DFT results

Formula, Symmetry, Case, Method, Remark, Result, measured
potassium osmium tantalum oxide K2OsTaO6, P63/mmc, -, DFT (r2SCAN), -, V/N 12.9 A^3/atom, -
intermetallic NbIrSn, F-43m, -, hybrid DFT (HSE06), -, calculated minimum direct band gap 1.80 eV, -
KLaCo2O6, C2/c, -, DFT (r2SCAN), -, D_calc 4.08 g/cm^3; atomisation energy per atom 4.95 eV atom⁻¹, -
RbSbF6, Cmcm, -, DFT (PBE), -, V/N 30.6 A^3/atom, -
Hf8C3N5, P-1, "neutral Hf vacancy (site 2 of 4), relative to the pure elements, supercell of 32 atoms", DFT (PBEsol), -, ΔE_f 5.37 eV, -
SnO2, I-42d, -, RPBE, -, formation energy -1.11 eV atom⁻¹, "SnO2 (tetragonal, P42/mnm): formation enthalpy -581 kJ/mol (293 K)"
rhenium platinum sulfide RePtS4, P2/m, -, PBE+D3(BJ), without LO-TO splitting, ω_max(Γ) 377 cm⁻¹, -
InNb6Te8, P-3, -, r²SCAN+rVV10, -, net magnetization 0.00 μ_B/atom, -
cesium lutetium telluride CsLuTe2, R-3m, -, DFT (r2SCAN), -, D_calc 6.09 g/cm^3; atomisation energy per atom 3.96 eV atom⁻¹, -
WVGe2Si2, P4/mmm, -, DFT (PBEsol), -, softest optical mode frequency at q = 0 (negative if unstable) 139.3 cm⁻¹; basal-plane ρ_e-ph at 300 K 14.92 micro-ohm cm; phonon-induced electrical resistivity in the c direction at 300 K 46.26 micro-ohm cm; e-ph coupling constant 0.174; mean free path of electrons at 300 K 11.46 nm, -
ordered W0.5Mo0.5Te2, C2/m, +1.5% uniaxial deformation along [010], rev-vdW-DF2, -, distance from W to its farthest first-shell neighbor 2.744 Å; mean transverse normal strain -0.327 %, -
cesium palladium fluoride CsPdF6, R-3, -, DFT (r2SCAN), -, D_calc 4.32 g/cm^3; decomposition energy (negative if stable) -18 meV/atom; atomisation energy per atom 3.06 eV atom⁻¹; total DOS at the Fermi energy 0.77 per eV per atom, -
lead tin oxide PbSnO2, Pmma, -, r²SCAN+rVV10, -, formation energy -1.37 eV atom⁻¹, -
cobalt oxide Co7O8, I-4m2, -, r²SCAN+U, -, largest local moment 2.72 Bohr magnetons; saturation magnetization 0.44 T; energy of the lowest non-ferromagnetic order relative to the ferromagnetic state -109.6 meV per magnetic atom, -
LiAuSn, Pnma, -, DFT (r2SCAN), -, D_calc 9.31 g/cm^3; decomposition energy (negative if stable) 107 meV/atom; atomisation energy per atom 3.07 eV atom⁻¹; total DOS at the Fermi energy 0.31 per eV per atom, -
Ir2RhPt, P4mm, -, DFT (PBEsol), -, elastic tensor component C13 234.8 GPa; elastic tensor component C33 510.7 GPa; elastic tensor component C44 194.5 GPa; direction-averaged ω_p 7.791 eV; unscreened plasma energy in the basal plane 8.242 eV; Drude ħω_p (c-axis component) 6.800 eV, -
Sb2Te3, R-3m, "isolated sheet, 1-layer slab", CHGNet 0.3.0+D3(BJ) (machine-learned potential), -, energy of cleavage 0.38 J/m², -
intermetallic LuSc2Tc, Fm-3m, -, r²SCAN+rVV10, -, V/N 20.2 A^3/atom, -
barium copper sulfide BaCu4S3, Cmcm, -, "r²SCAN, of the electrons alone, at long wavelengths", -, refractive index n 3.030; birefringence magnitude 0.445, -
cobalt bromide CoBr2, Pnnm, -, r²SCAN+U, -, largest local moment 2.66 Bohr magnetons; saturation magnetization 0.00 T; energy of the lowest non-ferromagnetic order relative to the ferromagnetic state -33 meV per magnetic atom, "CoBr2 (hexagonal, P-3m1): ordered moment 2.8 μB (for Co, neutron diffraction)"
hübnerite (MnWO4), -, -, "a learned potential, at 300 K with vibrations, on a structure that the potential relaxed and DFT didn't", -, V(300 K) from an ML potential including phonons 11.58 A^3/atom, volume 11.50 Å³/atom (diffraction)
Be3H4F2, P1, -, DFT (r2SCAN), -, calculated minimum direct band gap 6.58 eV, -
intermetallic CsPt, P63/mmc, -, r²SCAN+rVV10, -, D_calc 7.65 g/cm^3; atomisation energy per atom 3.49 eV atom⁻¹; total DOS at the Fermi energy 0.47 per eV per atom, -
ordered GaP0.5As0.5, R-3m, -, GFN1-xTB (tight binding), -, G_VRH 30.58 GPa; Hill Young's modulus E_H 80.64 GPa; elastic tensor component C11 114.2 GPa; elastic tensor component C12 53.02 GPa; elastic tensor component C13 56.69 GPa; elastic tensor component C33 106.3 GPa, -
intermetallic SmHg2Ga2, I4/mmm, -, DFT (PBEsol), -, D_calc 10.95 g/cm^3; total DOS at the Fermi energy 0.24 per eV per atom, -
tantalum sulfide TaS2, R-3m, "isolated sheet, 3-layer-thick film", PBE+D3(BJ), -, energy of cleavage 0.59 J/m², -
Mg2Al2Se3S2, P-3m1, -, r²SCAN+rVV10, -, V/N 21.9 A^3/atom, -
CsKPtP2, Cmcm, -, r²SCAN+rVV10, -, net magnetization 0.00 μ_B/atom, -
lead telluride PbTe, P-6m2, -, DFT (PBE), -, D(E) averaged from about 0.2 eV below to about 0.2 eV above E_F 0.255 states/eV per atom; average band velocity magnitude at E_F 4.548 10⁵ m/s, -
ThNiSn, Pnma, -, DFT (r2SCAN), -, V/N 21.9 A^3/atom, ThNiSn (F-43m): volume 23.35 Å³/atom (diffraction)
Cs2ThI4Cl2, I4/mmm, -, "PBEsol, harmonic", -, "softest optical mode frequency at q = 0 in GGA-PBEsol (negative if unstable) -26 cm⁻¹; highest zone-centre vibrational frequency in PBEsol neglecting LO–TO splitting 283 cm⁻¹; minimum phonon wavenumber over wave vectors that double the unit cell (DFT-PBEsol, negative when imaginary) -9 cm⁻¹; GGA-PBEsol frequency of the leading phonon instability (negative, 0 if absent) -26 cm⁻¹; highest phonon frequency calculated with PBEsol 303 cm⁻¹", -
sodium gold selenide NaAuSe, Cmcm, -, DFT (r2SCAN), -, D_calc 6.57 g/cm^3; atomisation energy per atom 3.06 eV atom⁻¹, -